First-principles data

| compound | space group | system | functional | remark | highest zone-center phonon frequency [cm⁻¹] | measured |
|---|---|---|---|---|---|---|
| Ga₃Al₃N₂As₄ | P3m1, #156 | cell parameters taken from In₃Al₃N₂As₄ | MACE-MPA-0 (machine-learned potential) | without LO-TO splitting | 610 | - |
| InAlBP₃ | P3m1, #156 | cell parameters taken from InAlBAs₃ | DFT-PBEsol | without LO-TO splitting | 635 | - |
| Mg-Lu-Zr compound Mg₂Lu₂Zr | I4/mmm, #139 | - | DFT-PBEsol | without LO-TO splitting | 232 | - |
| cobalt(II) sulfide | F4̄3m, #216 | - | DFT-r2SCAN | without LO-TO splitting | 404 | - |
| CsLiCdO2 | P3m1 | - | DFT-PBEsol | without LO-TO splitting | 488 | - |
| ScHf6N8 | Fm-3m | - | DFT-r2SCAN | without LO-TO splitting | 632 | - |
| Ar | P63/mmc | at 3 GPa | rVV10 | without LO-TO splitting | 156 | - |
| CaPdGa6 | P4/mmm | on the lattice of CaPdAl6 | DFT-r2SCAN | without LO-TO splitting | 220 | - |
| Sc₂ZnGeN₄ | I4̄, #82 | biaxially strained by +2.4% in the (110) plane | DFT-r2SCAN | without LO-TO splitting | 678 | - |
| Ti-Au-In compound TiAuIn | F4̄3m, #216 | - | DFT-r2SCAN | without LO-TO splitting | 198 | - |
| SrAl2O4 | P6122 | - | DFT-r2SCAN | has imaginary modes; without LO-TO splitting | 937 | - |
| SbP₂O₆F | C2/c, #15 | - | r2SCAN+rVV10 | has imaginary modes; without LO-TO splitting | 1303 | - |
| NbAsP | C2/m, #12 | - | DFT-PBEsol | without LO-TO splitting | 375 | - |
| LiAg6Al | P4/mmm | - | SevenNet-l3i5 (machine-learned potential) | without LO-TO splitting | 321 | - |
| magnesium zinc telluride MgZnTe₂ | Pna2₁, #33 | - | r2SCAN+rVV10 | without LO-TO splitting | 263 | - |
| tin niobium fluoride SnNbF₇ | P2₁/m, #11 | - | r2SCAN+rVV10 | has imaginary modes; without LO-TO splitting | 656 | - |
| carbon | Fd3̄m, #227 | +1.12% [001]/[110] shear strain | HISS | without LO-TO splitting | 1445 | unstrained C (diamond, Fd-3m): highest zone-centre phonon = 1332 cm⁻¹ (single crystal, Raman) |
| Pt-Co-Al compound Pt₂CoAl₃ | P4/mmm, #123 | +0.75% [110] uniaxial strain | HISS | without LO-TO splitting | 407 | - |
| CsCl-type RuGa | - | +1.5% (001) biaxial strain, out-of-plane dimension fixed | DFT-PBEsol | without LO-TO splitting | 208 | - |
| Ta₂W₂CN₃ | Pmm2, #25 | - | MACE-MPA-0 (machine-learned potential) | without LO-TO splitting | 504 | - |
| yttrium osmium silver carbide Y₂OsAgC | P4/mmm, #123 | - | optB88-vdW | without LO-TO splitting | 795 | - |
| SrCaAg4S4 | C2/m | - | DFT-HSE06 | without LO-TO splitting | 267 | - |
| Mg-Zr compound MgZr₃ | Cmcm, #63 | - | DFT-PBEsol | without LO-TO splitting | 249 | - |
| Cu-Y-Sn compound CuYSn | P6₃mc, #186 | - | DFT-r2SCAN | without LO-TO splitting | 195 | - |
| NaAlSnTeSe₃ | P1, #1 | at a pressure of 4 GPa | DFT-PBEsol | without LO-TO splitting | 392 | - |
| Ca₂H₂BrI | P4mm, #99 | - | DFT-HSE06 | without LO-TO splitting | 1016 | - |
| FrYO2 | P63/mmc | - | r2SCAN+D3(BJ)-ATM | without LO-TO splitting | 491 | - |
| strontium tin telluride Sr₂SnTe₃ | Immm, #71 | - | r2SCAN+rVV10 | has imaginary modes; without LO-TO splitting | 143 | - |
| pyrite-type GeN₂ | Pa3̄, #205 | - | DFT-PBEsol | without LO-TO splitting | 994 | - |
| dihafnium silicide | I4/mcm, #140 | - | PET-MAD-S 1.6 (machine-learned potential) | without LO-TO splitting | 322 | - |
| BTeF | P3m1 | - | r2SCAN+D3(BJ) | without LO-TO splitting | 1161 | - |
| cinnabar (mercury sulfide) | P3₂21, #154 | +0.75% [0001]/[11̄00] shear strain | DFT (LDA) | without LO-TO splitting | 307 | unstrained HgS (cinnabar, P3121): highest zone-centre phonon = 347.6 cm⁻¹ (powder, Raman spectroscopy) |